Calculated properties

Sn$_{12}$Ca$_{3}$Sr (space group P4/mmm) by r²SCAN → ⟨V$_{Bader}$⟩(Sr) 18.6 Å³, ⟨V$_{Bader}$⟩(Ca) 14.5 Å³, ⟨V$_{Bader}$⟩(Sn) 30.9 Å³
Al$_{3}$InBN$_{5}$ (space group R3m) by GGA-PBEsol → volume per atom 10.5 A^3/atom
CoPt2Cu (space group R-3m) by r²SCAN → local magnetic moment on Co 2.12 μ_B, local magnetic moment on Pt 0.21 μ_B, local magnetic moment on Cu 0.03 μ_B
Pt$_{4}$La$_{2}$GeP$_{3}$ (space group P$\bar{4}$m2) by r²SCAN → La 5d partial density of states at the Fermi level per eV per La atom 0.31, La 4f partial density of states at the Fermi level per eV per La atom 0.075, Pt 5d partial density of states at the Fermi level per eV per Pt atom 0.28, Ge 4s partial density of states at the Fermi level per eV per Ge atom 0.071, Ge 4p partial density of states at the Fermi level per eV per Ge atom 0.27, P 3p partial density of states at the Fermi level per eV per P atom 0.28
Al$_{2}$Cu$_{2}$TeS$_{3}$ (space group C2) by AMSET without the carriers' screening of phonons (r2SCAN's bands fitted to HSE06's, with spin-orbit coupling) → Fröhlich scattering fraction for holes in the impurity-free crystal at 600 K 96 %, AMSET p-type PF_best/PF_worst at 600 K and the optimal doping for the best axis 1.3, (S²σ)_max for hole doping along the highest-PF axis (AMSET, T = 600 K) 18.1 μW/(cm K²), electrical conductivity σ computed with AMSET for 10¹⁹ cm⁻³ hole doping at 600 K 11 S/cm, AMSET-calculated mobility at 600 K for a hole concentration of 10¹⁹ cm⁻³ 7 cm²/(V s)
In$_{2}$Zr$_{4}$CO (space group P$\bar{3}$m1) by r²SCAN → EFG V$_{zz}$ (In) -24.3 ×10²¹ V/m², EFG asymmetry parameter η at the In site 0.00, abs(C$_{Q}$) for In 453 MHz, highest ν$_{NQR}$(In) 75.5 MHz, EFG V$_{zz}$ (C) 0.24 ×10²¹ V/m², EFG asymmetry parameter η at the C site 0.00
zinc aluminum telluride (100)/monoclinic gallium oxide (100) stack by r2SCAN+rVV10 → work per unit area to separate the interface into two free surfaces 0.19 J/m², closest atomic contact across the interface 3.16 Å, interface dipole Δ -0.32 eV
ZnCoY (space group C2/m) by r²SCAN → compression modulus 85 GPa
PtMg$_{11}$Sr (space group C2/m) by r²SCAN → modulus of rigidity 20.3 GPa, tensile modulus 52.6 GPa, transverse contraction ratio 0.30, D$_{calc}$ 3.05 g/cc, bulk modulus 42.7 GPa, universal anisotropy index A^U 1.1
Co$_{5}$NiMgO$_{12}$ (space group P1) by r2SCAN+U+rVV10 → volume per atom 9.8 A^3/atom
Ba7Bi3O2 (space group I4/mmm) by r2SCAN+rVV10 → enthalpy of formation -1.73 eV atom⁻¹
InLa$_{3}$O$_{6}$ (space group Cmc2$_{1}$) by r²SCAN → La RMS displacement per axis at 298 K 0.073 Å, In RMS displacement per axis at 298 K 0.081 Å, O RMS displacement per axis at 298 K 0.091 Å
Bi$_{5}$Y$_{3}$O$_{4}$ (space group C2), on the lattice of Y3Sc5O4 by GGA-PBEsol → lowest optical phonon frequency at Γ (imaginary shown as negative) 48.57 cm^-1
Be$_{2}$NaCsF$_{6}$ (space group C2/c) by HSE06 → calculated band gap 9.08 eV
CdPd$_{2}$Sc (space group Fm$\bar{3}$m) by r²SCAN → scandium 3d occupation number per atom 1.7, centroid of the occupied Sc 3d PDOS (E$_{F}$ = 0) -2.52 eV, palladium 4d occupation number per atom 9.4, centroid of the occupied Pd 4d PDOS (E$_{F}$ = 0) -3.24 eV, cadmium 4d occupation number per atom 9.9, centroid of the occupied Cd 4d PDOS (E$_{F}$ = 0) -9.01 eV
rutile-type TaO$_{2}$ by HSE06 → lowest optical phonon frequency at Γ (imaginary shown as negative) 80.10 cm^-1
TaTiNdO$_{6}$ (space group P312) by r2SCANh → ion-clamped dielectric constant 4.33, lowest optical phonon frequency at Γ 12 cm^-1, ω$_{max}$(Γ) with LO–TO splitting 773 cm^-1
Sn$_{3}$Ag$_{8}$ (space group C2/m) by r²SCAN → reflectivity at 450 nm 65 %, reflectivity at 550 nm 70 %, reflectivity at 633 nm 73 %, reflectivity at 650 nm 73 %
Mg$_{3}$Sb$_{2}$ (space group P$\bar{3}$m1) by r2SCAN+rVV10 → wavenumber shift per unit pressure of the highest-lying mode 5.2 cm-1/GPa, Grüneisen parameter of the highest-frequency mode 0.98, lowest Grüneisen parameter among modes from 50 cm-1 upward 0.98, bulk modulus 47 GPa [measured: bulk modulus 36.4 GPa (resonant ultrasound spectroscopy)]
Zn$_{2}$TeSe (space group I$\bar{4}$2d) by r2SCAN+rVV10 and r2SCAN → peak center of the strongest Raman line 172 cm^-1, area % of the strongest Raman peak 51, scattering efficiency of the strongest Raman line 200 ×10⁻⁹ per cm per sr, sum of the scattering efficiencies of all Raman lines 400 ×10⁻⁹ per cm per sr, average electronic dielectric constant 7.19
Ba4Se3S (space group R-3m) by r2SCAN+rVV10 (remark: without LO-TO splitting) → maximum zone-center phonon frequency (no LO-TO splitting) 217 cm^-1
PdLaBaSe$_{3}$ (space group Cmcm) by r2SCAN+rVV10 → abs(C$_{Q}$) for La 10.0 MHz, highest ν$_{NQR}$(La) 2.14 MHz
Au$_{2}$Th (space group P6/mmm) by r²SCAN → transition temperature T$_{c}$ calculated with μ* set to 0.10 0.28 K, transition temperature T$_{c}$ calculated with μ* set to 0.16 0.00 K
(11$\bar{2}$0) InSc$_{4}$GeC$_{2}$ surface (space group P$\bar{6}$m2), 6.6 Å film by HSE12+SOC (remark: doubtful: it includes the strain energy of another functional's geometry) → surface energy 1.49 J/m²